Formula, Symmetry, System, Method, Remark, Result, experiment
C12H8AgN5O3, "C2, no. 5", -, PET-OMat-S+D3(BJ) (machine-learned potential), -, volume 11 Å³/atom, "volume 11.46 Å³/atom (293 K, diffraction)"
ordered Cs0.75Na0.25Te, "Immm, no. 71", +0.8% strain applied along the [001] axis, DFT-HSE06, -, "calculated smallest direct gap 1.578 eV; energy relative to the unstrained cell 0.202 meV/atom; uniaxial stress, positive in tension 0.168 GPa", -
(11-20)-oriented CsPbBiCl6 surface, "P312, no. 149", film thickness 11.0 Å, DFT-r2SCAN, -, surface ionization energy 7.3 eV, -
SrNiAu2, "R3m, no. 160", -, PET-OMat-S (machine-learned potential), -, elastic constant C44 14.30 GPa; Poisson's ratio (Hill average) 0.340; longitudinal speed of sound in a polycrystal 2.919 km/s; transverse speed of sound in a polycrystal 1.439 km/s; elastic Debye temperature 169.4 K, -
(001)-oriented Ga2AlSb3 surface, "I-4m2, no. 119", "a half-occupied layer of Ga termination above Sb and Ga and, on the other side, a half-occupied layer of Ga termination above Sb and Al", r2SCAN+rVV10, -, mean surface energy 0.86 J/m²; empty surface states below conduction bottom 0.42 eV; mean tensile surface stress averaged over directions 0.3 N/m, -
CuMnTeO6, "P42nm, no. 102", temp. 600 K, r2SCAN+U, -, cubic forces at classical thermal displacements percent of harmonic 21; four phonon percent of heat carrying phonons scattering 7; tunnelling percent of conductivity 12, -
BaMg2PtSi, I4mm, -, DFT-r2SCAN, -, resistivity from phonons at 300 K (in the basal plane) 40.04 μΩ cm; resistivity from phonons at 300 K (along c) 10.89 μΩ cm; electron-phonon coupling constant λ 0.285; electrons' mean free path at 300 K 11.13 nm, -
V3Pt/ZnO(10-10), -, -, r2SCAN with HSE06 band edges, this method failed its lab check, electron barrier 0.01 eV; hole barrier 2.49 eV, -
In5GaNAs5, "Cm, no. 8", at 6 GPa, DFT-r2SCAN, -, longest distance from In to its first shell of neighbours 2.645 Å; change in volume -7.528 %, -
C19H9F6O3P, R-3c, "O vacancy, in equilibrium with the phases into which the crystal would decompose", r2SCAN+rVV10 with HSE06 band edges, -, formation energy with Fermi level at valence band top (charge 0) 0.72 eV; formation energy with Fermi level at valence band top (charge -1) 3.42 eV, -
CuHg2GaTe4, I-42m, -, PET-OMat-S (machine-learned potential), -, shear modulus (Hill average) 16.82 GPa; Young's modulus (Hill average) 44.12 GPa; elastic constant C11 52.70 GPa; elastic constant C12 30.88 GPa; elastic constant C13 33.16 GPa; elastic constant C33 51.69 GPa, -
LaScAs, P4/nmm, -, r2SCAN+rVV10, -, log moment slope with log volume 0.09, -
AgAsS2, "P21, no. 4", -, DFT-r2SCAN, -, electron mass (at 3° from a) 0.19 m_e; electron mass (along b) 0.85 m_e; electron mass (at 3° from the normal to the ab plane) 1.2 m_e, -
Mg2Ag7Sn2, "C2/m, no. 12", -, DFT-r2SCAN, -, colour CIELAB (L*) 85; colour CIELAB (a*) 2; colour CIELAB (b*) -1; colour CIELAB (C*) 2, -
Ag2HgSnTeS3, "Cm, no. 8", -, r2SCAN+rVV10, -, calculated band gap 0.1 eV, -
Nb2CoNi3Si4, "C222, no. 21", -, DFT-PBEsol, -, mean distance from Co to its 4 nearest neighbours 2.215 Å, -
amorphous Hf58Mg42 oxide, -, -, r2SCAN+rVV10, a learned potential made the glass; this method failed its lab check; its conductivities tend to be low, Allen-Feldman thermal conductivity at 300 K 0.853 W/(m K); thermal diffusivity at 300 K 0.326 mm²/s, -
PtCoNi2Ge2, "P4mm, no. 99", -, DFT-PBEsol, -, lattice constant a 3.527 Å; lattice constant c 6.104 Å; density 11.30 g/cm³; mean distance to the nearest neighbour 2.344 Å; mean distance from Ni to its 9 nearest neighbours 2.466 Å; mean distance from Co to its 9 nearest neighbours 2.637 Å, -
Cs2InP, "Amm2, no. 38", -, revTPSS, -, hole mass (harmonic mean over directions) 1.345 m_e, -
Rb2NaNp3O12, "R-3m, no. 166", -, DFT-r2SCAN, -, mean Bader charge (Rb) 0.93 e; mean Bader charge (Na) 0.90 e; mean Bader charge (Np) 2.96 e; mean Bader charge (O) -0.97 e, -
BaSr2GaO4F, "I4/mcm, no. 140", Vac(Ga) defect, r2SCAN with HSE06 band edges, -, transition level above valence band (+3/+2) 0.57 eV; transition level below conduction band (+3/+2) 5.17 eV; transition level above valence band (+2/+1) 1.31 eV; transition level below conduction band (+2/+1) 4.43 eV; transition level above valence band (+1/0) 1.56 eV; transition level below conduction band (+1/0) 4.18 eV, -
C13H11Cl2N2Sb, "P21/m, no. 11", -, r2SCAN+rVV10, -, calculated least direct gap with spin-orbit coupling 2.24 eV, -
Y5MgRu4, P4/mmm, -, DFT-r2SCAN, "metallic, and in good metals electrons carry most of the heat", bulk over shear modulus 2.04; longitudinal sound speed 4.43 km/s; transverse sound speed 2.41 km/s; mean sound speed 2.69 km/s; Debye temperature 289 K; minimum lattice thermal conductivity 0.67 W/(m K), -
C10H18CaO5, "P-1, no. 2", negative charge carriers (e⁻), HSE06 + spin-orbit coupling, "The electrons are so heavy that they may hop rather than move in bands, which the calculation assumes", highest power factor over relaxation time (300 K) 2.5 ×10¹⁰ W/(m K² s); highest power factor over relaxation time (600 K) 2.9 ×10¹⁰ W/(m K² s); highest power factor over relaxation time (900 K) 3.2 ×10¹⁰ W/(m K² s), -
Cd2TeCl3, "P21/c, no. 14", -, DFT-HSE06, -, calculated least direct gap 3.25 eV, -
Y4Hf3O12, "P-1, no. 2", -, DFT-r2SCAN, -, volume 13 Å³/atom, -
GdPS, "Pnma, no. 62", -, r2SCAN shifted to the HSE06 gap, -, refractive index at 589 nm (along a) 3.69; refractive index at 589 nm (along b) 3.83; refractive index at 589 nm (along c) 3.26, -
Li5Pd6Sn, "Cmmm, no. 65", -, DFT-r2SCAN, -, states at the Fermi level 0.22 per eV per atom, -
LaNbO4, "P2/c, no. 13", temp. 300 K, DFT-r2SCAN, -, median free path (heat carriers) 23 nm; median speed (heat carriers) 3.0 km/s; median lifetime (heat carriers) 7.0 ps, -
Ca5Ga2Sb6, Pbam, -, HSE06 + spin-orbit coupling, -, undoped Seebeck coefficient with scattering by density of states (300 K) -191 μV/K; undoped Seebeck coefficient with scattering by density of states (600 K) -115 μV/K; undoped Seebeck coefficient with scattering by density of states (900 K) -74 μV/K, -
Cs4TlZr7Ti4Nb7O42, "P1, no. 1", -, r2SCANh, -, formation energy -3.1 eV/atom, -
chalcopyrite CdGeP2, -, -, r2SCANh, "of the electrons alone, at long wavelengths", refractive index 3.16; birefringence 0.0132, "refractive index 3.15 (chalcopyrite, at 10600 nm), size of the birefringence 0.0551 (at 850 nm, optically positive, prism)"